Simulation summary

BaSrPt [R3m] by r2SCAN meta-GGA -> volume 42 Å³/atom
hexagonal WC [P-6m2], -2.4% uniaxial strain along [0001] by DFT (PBEsol) -> volume 10 Å³/atom [experimental value: unstrained WC (P-6m2): volume 10.38 Å³/atom (diffraction)]
TlInBi [Imm2, no. 44] by r2SCAN meta-GGA -> volume 31 Å³/atom
aluminium orthovanadate [F4̄3m, no. 216] by DFT (PBEsol) -> volume 21 Å³/atom
SrHg₅ [P6/mmm, no. 191] by r2SCAN meta-GGA -> volume 28 Å³/atom
Hg₃AsSe₄Br [P6₃mc, no. 186] by HSE06+D3 -> volume 26 Å³/atom
TaSiC₂ [P4̄m2, no. 115] by DFT (PBEsol) -> volume 12 Å³/atom
CrV₃Se₄ [P2/m, no. 10] by r2SCAN meta-GGA -> volume 19 Å³/atom
ScAg₂Ga [Fm3̄m, no. 225] by DFT-LDA -> volume 17 Å³/atom
Nb2CIn MAX phase [P63/mmc] by MACE-MPA-0 (machine-learned potential) -> volume 16 Å³/atom
LiScS2 [R-3m] by r2SCAN meta-GGA -> volume 18 Å³/atom
Ga2AlN3 [Immm] by r2SCAN meta-GGA -> volume 9 Å³/atom
B2 TiRu, +0.5% biaxial strain in the (001) plane by MACE-MPA-0 (machine-learned potential) -> volume 15 Å³/atom [experimental value: unstrained TiRu (Pm-3m): volume 14.47 Å³/atom (diffraction)]
TaWMoP₃ [P3m1, no. 156] by r2SCAN meta-GGA -> volume 15 Å³/atom
LiC [Immm, no. 71], at 4 GPa by DFT-LDA -> volume 10 Å³/atom [experimental value: LiC (Immm) at ambient pressure: volume 11.99 Å³/atom (diffraction)]
Cs₂HgF₄ [I4/mmm, no. 139] by MACE-MPA-0+D3(BJ) (machine-learned potential) -> volume 23 Å³/atom
fluorite ceric oxide, -1.5% biaxial strain in the (001) plane by DFT (PBEsol) -> volume 13 Å³/atom [experimental value: unstrained CeO2 (Fm-3m): volume 13.20 Å³/atom (diffraction)]
KPt3(CN)7 [C2] by r2SCAN meta-GGA -> volume 19 Å³/atom
germanium(II) telluride [Pnma, no. 62] by r2SCAN+D4 -> volume 29 Å³/atom [experimental value: GeTe (Fm-3m): volume 27.27 Å³/atom (diffraction)]
Pd₂HgTl [Fm3̄m, no. 225] by r2SCAN meta-GGA -> volume 18 Å³/atom
NaRuSn₄ [I4/mcm, no. 140] by r2SCAN meta-GGA -> volume 23 Å³/atom
SrY3Pt2As4 [R3m] by DFT (PBEsol) -> volume 23 Å³/atom
Os₂TaGa [Fm3̄m, no. 225] by r2SCAN meta-GGA -> volume 15 Å³/atom
AgI [P-3m1] by r2SCAN+D4 -> volume 33 Å³/atom [experimental value: AgI (P6mm): volume 34.45 Å³/atom (diffraction)]
B2 ZrRu, -3% biaxial strain in the (001) plane by r2SCAN meta-GGA -> volume 17 Å³/atom [experimental value: unstrained ZrRu (Pm-3m): volume 17.21 Å³/atom (diffraction)]
In₂Sb₂Se₃Te₃ [Imm2, no. 44] by DFT (PBEsol) -> volume 27 Å³/atom
copper by DFT (PBE) -> volume 12 Å³/atom [experimental value: volume 11.58 Å³/atom (diffraction)]
layered LiCoO2 [R-3m], at 3 GPa by DFT (PBEsol) -> volume 8 Å³/atom [experimental value: LiCoO2 (R-3m) at ambient pressure: volume 8.06 Å³/atom (diffraction)]
TlGdTe₂ [R3̄m, no. 166] by r2SCAN meta-GGA -> volume 36 Å³/atom
gallium monoarsenide, at 1.5 GPa by Tersoff (force field) -> volume 22 Å³/atom [experimental value: GaAs (F-43m) at ambient pressure: volume 22.59 Å³/atom (diffraction)]
AcCoO₃ [Pm3̄m, no. 221] by r2SCAN+U -> volume 12 Å³/atom
Sc5Ge3 [P63/mcm] by r2SCAN meta-GGA -> volume 20 Å³/atom